DFT results

normal spinel CoGa2O4 was studied in r2SCAN+U, where its largest atom-resolved magnetic moment equals 2.52 μ_B, its saturation magnetic polarisation J_s equals 0.00 T and its energy of the lowest non-ferromagnetic order relative to the ferromagnetic state equals -9 meV per magnetic atom. Within r2SCAN+rVV10, monoclinic CuMnOSe [No. 14] is found to have a largest atom-resolved magnetic moment of 3.96 μ_B, a saturation magnetic polarisation J_s of 0.00 T, an abs(P(E_F)) of 0.00 % and an energy of the lowest non-ferromagnetic order relative to the ferromagnetic state of -69 meV per magnetic atom. LaCu7O12 [Im-3] was studied in HSE, where its largest atom-resolved magnetic moment equals 1.04 μ_B and its saturation magnetic polarisation J_s equals 0.00 T. Within r²SCAN, tetragonal V5Ru2Pt3 [No. 123] (remark: the magnetic order is undecided) is found to have a largest atom-resolved magnetic moment of 1.10 μ_B, a saturation magnetic polarisation J_s of 0.03 T and an abs(P(E_F)) of 17 %. tetragonal Co2B [No. 140] was studied in r²SCAN, where its largest atom-resolved magnetic moment equals 1.43 μ_B, its abs(P(E_F)) equals 45 % and its energy of the lowest non-ferromagnetic order relative to the ferromagnetic state equals 46 meV per magnetic atom. Experiment gives it an ordered moment of 0.81 μB (single crystal, for Co, magnetometry). cubic ScCoSb [No. 216] was studied in r²SCAN, where its largest atom-resolved magnetic moment equals 0.92 μ_B, its saturation magnetic polarisation J_s equals 0.00 T, its abs(P(E_F)) equals 0.00 % and its energy of the lowest non-ferromagnetic order relative to the ferromagnetic state equals -9 meV per magnetic atom. Within r²SCAN, monoclinic Ca16IrSi7O32 [No. 8] (remark: the magnetic order is undecided) is found to have a largest atom-resolved magnetic moment of 0.30 μ_B, a saturation magnetic polarisation J_s of 0.01 T and an energy of the lowest non-ferromagnetic order relative to the ferromagnetic state of 0.0 meV per magnetic atom. Ba3SrTa2Mo2O12 [Pn-3m] was studied in r²SCAN, where its largest atom-resolved magnetic moment equals 1.49 μ_B, its saturation magnetic polarisation J_s equals 0.00 T and its energy of the lowest non-ferromagnetic order relative to the ferromagnetic state equals -135 meV per magnetic atom. orthorhombic BeAlVO4 [No. 62] was studied in r²SCAN, where its largest atom-resolved magnetic moment equals 1.55 μ_B, its saturation magnetic polarisation J_s equals 0.00 T and its energy of the lowest non-ferromagnetic order relative to the ferromagnetic state equals -1 meV per magnetic atom. orthorhombic CsCr2F6 [No. 74] was studied in r²SCAN, where its largest atom-resolved magnetic moment equals 2.90 μ_B, its saturation magnetic polarisation J_s equals 0.57 T and its energy of the lowest non-ferromagnetic order relative to the ferromagnetic state equals 4 meV per magnetic atom. Ti6GaAl [Fm-3m] was studied in r²SCAN, where its largest atom-resolved magnetic moment equals 0.47 μ_B, its saturation magnetic polarisation J_s equals 0.00 T, its abs(P(E_F)) equals 0.00 % and its energy of the lowest non-ferromagnetic order relative to the ferromagnetic state equals -6 meV per magnetic atom. Within r2SCAN+U+rVV10, monoclinic NiFeHfO5 [No. 14] is found to have a largest atom-resolved magnetic moment of 3.88 μ_B, a saturation magnetic polarisation J_s of 0.14 T and an energy of the lowest non-ferromagnetic order relative to the ferromagnetic state of -104 meV per magnetic atom.